When HfSiC2 [R3m] (-1% uniaxial strain along [0001]) is calculated with optB88-vdW (remark: doubtful), the reciprocal of the direction-averaged inverse hole effective mass is 1.292 m0.
We ran GLLB-SC on In₂AlN₃ [P3̄m1] (uniaxially strained by +2.4% along [0001]) and found that its reciprocal of the direction-averaged inverse hole effective mass is 0.737 m0.
When GaAlP2 [P-4m2] is calculated with WC, the reciprocal of the direction-averaged inverse hole effective mass is 0.276 m0.
When α-Zr₂N₂S (+2% (0001) biaxial strain) is calculated with PBE, the reciprocal of the direction-averaged inverse hole effective mass is 0.435 m0, the strain energy is 11.27 meV per atom and the average in-plane stress (tensile positive) is 5.908 GPa.
We ran mBJ+SOC on KLiTe [P4/nmm] (remark: doubtful) and found that its reciprocal of the direction-averaged inverse hole effective mass is 0.845 m0.
When Pb5GeS4Se2 [C2/m] is calculated with PBE (remark: doubtful), the reciprocal of the direction-averaged inverse hole effective mass is 0.137 m0.
When NaTaN₂ [R3̄m] is calculated with LDA, the reciprocal of the direction-averaged inverse hole effective mass is 0.340 m0.
We ran PBEsol on ZnO (zinc(II) oxide) ((0001) plane strained biaxially by -2.25%, remaining dimensions unchanged) and found that its reciprocal of the direction-averaged inverse hole effective mass is 0.432 m0, its strain energy is 14.92 meV per atom and its average in-plane stress (tensile positive) is -7.990 GPa. Experiment gives unstrained ZnO (wurtzite, P63mc) a hole mass of 0.59 m_e (single value).
When ordered Ge₀.₅Si₀.₅C [P4̄m2] (uniaxially strained by -0.5% along [001]) is calculated with mBJ+SOC, the reciprocal of the direction-averaged inverse hole effective mass is 0.445 m0.
We ran PBEsol+SOC on ordered PbS₀.₅Se₀.₅ [P3m1] and found that its reciprocal of the direction-averaged inverse hole effective mass is 0.275 m0.
When BaSr₂MgGe₂O₈ [P3̄m1] is calculated with PBE (remark: doubtful), the reciprocal of the direction-averaged inverse hole effective mass is 1.797 m0.
We ran r2SCAN+rVV10 on ordered WSe₀.₇₅Te₁.₂₅ [P3m1] (+1.6% (0001) biaxial strain) and found that its reciprocal of the direction-averaged inverse hole effective mass is 1.164 m0.
We ran vdW-DF2 on a nanosheet of ordered W₀.₅Mo₀.₅Te₂ [Pmma] (number of layers: 1) and found that its reciprocal of the direction-averaged inverse hole effective mass is 0.625 m0.
We ran MS2 on tetragonal lead titanium oxide [P4mm] and found that its reciprocal of the direction-averaged inverse hole effective mass is 0.470 m0.
When wurtzite zinc(II) sulfide is calculated with PBEsol+D3, the reciprocal of the direction-averaged inverse hole effective mass is 0.433 m0. In the lab, it shows a hole mass of 0.49 m_e (in the basal plane, top).
When MgHgZnTe₃ [P3m1] is calculated with PBE+D3, the reciprocal of the direction-averaged inverse hole effective mass is 0.096 m0.
We ran PBE on ordered Si₀.₅Ge₀.₅ [R3m] (+1% (112̄0) biaxial strain) and found that its reciprocal of the direction-averaged inverse hole effective mass is 0.100 m0, its strain energy is 2.320 meV per atom and its average in-plane stress (tensile positive) is 1.681 GPa.
We ran PBEsol on Al4Sb3P [P-43m] and found that its reciprocal of the direction-averaged inverse hole effective mass is 0.197 m0.
When NaCl-type calcium sulphide ([001] axis strained by +2%, remaining dimensions unchanged) is calculated with PBEsol+D3, the reciprocal of the direction-averaged inverse hole effective mass is 0.462 m0.
When MgO (magnesia) is calculated with PBE+D3, the reciprocal of the direction-averaged inverse hole effective mass is 0.871 m0.
When anatase (titania) (+1% (110) biaxial strain) is calculated with AM05 (remark: doubtful), the reciprocal of the direction-averaged inverse hole effective mass is 1.433 m0. As measured, unstrained TiO2 (anatase, I41/amd) has a hole mass of 0.8 m_e.
When ordered Al₀.₂₅Sc₀.₂₅In₀.₅N [I4̄m2] is calculated with PBEsol, the reciprocal of the direction-averaged inverse hole effective mass is 0.814 m0.
When ZnSe (zinc(II) selenide) is calculated with PBE+SOC, the reciprocal of the direction-averaged inverse hole effective mass is 0.198 m0. Experimentally, ZnSe (F-43m) has a hole mass of 0.6 m_e (zincblende, 300 K).
We ran PBE on ScPb2NbO6 [Amm2] (-4.5% biaxial strain in the (100) plane, other dimensions held) (remark: doubtful) and found that its reciprocal of the direction-averaged inverse hole effective mass is 0.552 m0.